First-principles data

Within HSE06 hybrid DFT, CaMgSi2N4 [I-4, No. 82] is found to have a theoretical Eg (direct) of 5.314 eV.

Within r2SCAN meta-GGA, Ni9PdAl2 [P4/mmm, No. 123] is found to have a mean net atomic charge of Ni from Bader analysis of -0.41 e, a mean net atomic charge of Pd from Bader analysis of -0.37 e and a mean net atomic charge of Al from Bader analysis of 2.04 e.

Within r2SCAN meta-GGA, RbAgRuF6 [P312, No. 149] is found to have an n-type DOS effective mass of 14 m_0, an effective density of states in the conduction band at 300 K of 1.3e+21 per cm³, an energy difference from the first conduction band to the next with the same spin of 0.00 eV, an exchange splitting between the conduction band minima of the two spin channels of 1.81 eV, an effective mass of a hole (m*h) of 19 m_0 and a hole density-of-states effective mass of 12 m_0.

Within r2SCAN meta-GGA, Na2MnZr2S6 [C2/m, No. 12] is found to have an effective hole mass parallel to b of 2.8 m_0, a hole effective mass along a* of 4.7 m_0 and a hole effective mass along c of 16 m_0.

C12H11Br2HgN9O [P-1, No. 2] was studied in r2SCAN+rVV10, where its energy above the ground-state hull equals 267 meV atom⁻¹, its cohesive energy (E_coh) equals 4.72 eV atom⁻¹, its crystal density equals 2.58 g/cm3 and its ΔHf (incl. SOC) equals -0.052 eV atom⁻¹.

Within r2SCAN+U shifted to the HSE06 gap, Ag2NiScF7 [Imm2, No. 44] is found to have a lowest photon energy with direct absorption coefficient α_dir ≥ 1 μm⁻¹ of 5.10 eV, a theoretical E_onset − Eg of 1.10 eV, a lowest photon energy with direct absorption coefficient α_dir ≥ 10 μm⁻¹ of 6.52 eV, an α_direct at λ = 589 nm of 0.00 per μm and a photovoltaic efficiency limit of a 0.5 μm film from direct optical transitions of 0.0 %.

NiPd2 [C2/m] was studied in r2SCAN meta-GGA, where its volume per atom equals 13.8 Å3/atom.

Within r2SCAN meta-GGA, Au3SnP7 [P21/m, No. 11] is found to have a 44 component of the elastic stiffness tensor in Voigt notation of 43.6 GPa, a 55 component of the elastic stiffness tensor in Voigt notation of 39.3 GPa, a 66 component of the elastic stiffness tensor in Voigt notation of 58.5 GPa, a 15 component of the elastic stiffness tensor in Voigt notation of 17.4 GPa, a 25 component of the elastic stiffness tensor in Voigt notation of -14.4 GPa and a 35 component of the elastic stiffness tensor in Voigt notation of 3.2 GPa.

Within r2SCAN+D3(BJ), C2N4O4Se3 [C2/c] (remark: doubtful) is found to have a mh* (harmonic average over directions) of 4.009 m_0.

Ge2Bi2Te5 [P1] (P1 order with 56% unlike pairs) was studied in r2SCAN meta-GGA, where its relative energy vs. Cm ordering equals 0.908 meV atom⁻¹.

Sc2MgZr3 [Cmcm, No. 63] was studied in r2SCAN meta-GGA, where its Sc 3d PDOS at EF (states/eV/Sc atom) equals 1.00 and its Zr 4d PDOS at EF (states/eV/Zr atom) equals 0.87.

Within HSE06 hybrid DFT, AgYSn2 [P4/mmm, No. 123] (in the unit cell of MgYSn2) is found to have a lowest zone-center optical phonon frequency (negative if imaginary) of 58.53 cm⁻¹.

Within r2SCAN+U, MgNiCo3O8 [R-3m, No. 166] is found to have an energy above the ground-state hull of 107 meV atom⁻¹ and a crystal density of 4.72 g/cm3.

Hf6FeIn2 [P-62m] was studied in r2SCAN meta-GGA, where its net magnetic moment μ equals 0.00 μ_B/atom.

The complex formed by fluorine incorporated on the oxygen sublattice and an oxygen interstitial in hexagonal La2O3 was studied in HSE06 hybrid DFT (remark: the host may rearrange around F_O–O_i(+1)), where its Eb for (F_O-O_i)^{+1} from F_O^{+1} + O_i^{0} (positive if bound) equals -0.07 eV.

LaAgMo2O8 [P-3m1, No. 164] was studied in r2SCAN meta-GGA, where its Mo-site Vzz equals 1.63 ×10²¹ V/m², its Mo quadrupolar asymmetry parameter ηQ equals 0.00, its magnitude of e²qQ/h at the Mo site equals 0.869 MHz and its highest ν_NQR(Mo) equals 0.261 MHz.

CeNi2Al3 [P6/mmm, No. 191] was studied in BEEF-vdW, where its a equals 5.304 Å and its unit-cell parameter c equals 4.056 Å. Measurements on it find a = 5.329, c = 4.052 Å (polycrystal, powder X-ray diffraction).

Nb4ZnGeC2 [P-6m2, No. 187] was studied in r2SCAN meta-GGA, where its germanium 4p occupation number per atom equals 2.8, its occupied Ge 4p band centre relative to EF equals -3.29 eV, its carbon 2p occupation number per atom equals 3.2 and its occupied C 2p band centre relative to EF equals -4.59 eV.

Within r2SCAN meta-GGA, A15 Zr3Sn is found to have an ε″ (interband, 0.5 eV) of 95, an ε″ (interband, 0.75 eV) of 60, an ε″ (interband, 1 eV) of 29, an ε″ (interband, 1.25 eV) of 32, an ε″ (interband, 1.5 eV) of 24 and an ε″ (interband, 2 eV) of 18.

A uranium monovacancy in Li4UO5 [I4/m, No. 87] was studied in r2SCAN with HSE06 band edges, where its ZPL energy for electron capture by the 0 charge state equals 2.14 eV, its relaxation energy E_rel (electron capture, initial charge 0) equals 1.30 eV, its photoluminescence peak energy for radiative recombination of a conduction-band electron with the defect in charge state 0 equals 0.84 eV and its emission FWHM at 300 K for electron capture in charge state 0 equals 0.68 eV.

Within r2SCAN meta-GGA, AuNiSn [P4/nmm, No. 129] is found to have a volume per atom of 17.3 Å3/atom.

Within r2SCAN+rVV10, SiC glass (atomic ratio Si:C = 34:66, mass density 2.610 g cm⁻³) (remark: a learned potential made the glass) is found to have a Cahill–Pohl κ_min at 300 K of 1.6 W/(m K), a Cahill minimum lattice thermal conductivity κ_min at high temperature of 2.5 W/(m K), a longitudinal sound velocity of 10.4 km/s and a shear wave speed of 6.13 km/s.

Within r2SCAN meta-GGA, La2Rh3Ge [R-3m] is found to have an ε″ (interband, 0.5 eV) of 39, an ε″ (interband, 0.75 eV) of 35, an ε″ (interband, 1 eV) of 37, an ε″ (interband, 1.25 eV) of 31, an ε″ (interband, 1.5 eV) of 28 and an ε″ (interband, 2 eV) of 21.

Within HSE06 hybrid DFT, the complex formed by arsenic incorporated on the nitrogen sublattice and calcium incorporated on the gallium sublattice in wurtzite GaN [P63mc, No. 186] (remark: As_N–Ca_Ga(+4) can rearrange into a lower defect; As_N–Ca_Ga(+4) may not be converged; As_N–Ca_Ga can rearrange into a lower defect; the host may rearrange around As_N–Ca_Ga(+4)) is found to have an Eb for Fermi energy at the valence band edge (positive if bound) of 1.76 eV.